As's first ionization energy is 944 kJ/mol. The element Se has a first ionization energy of 941 kJ/mol. The element Br has a first ionization energy of 1140 kJ/mol. The first ionization energy of the Kr atom is 1351 kJ/mol.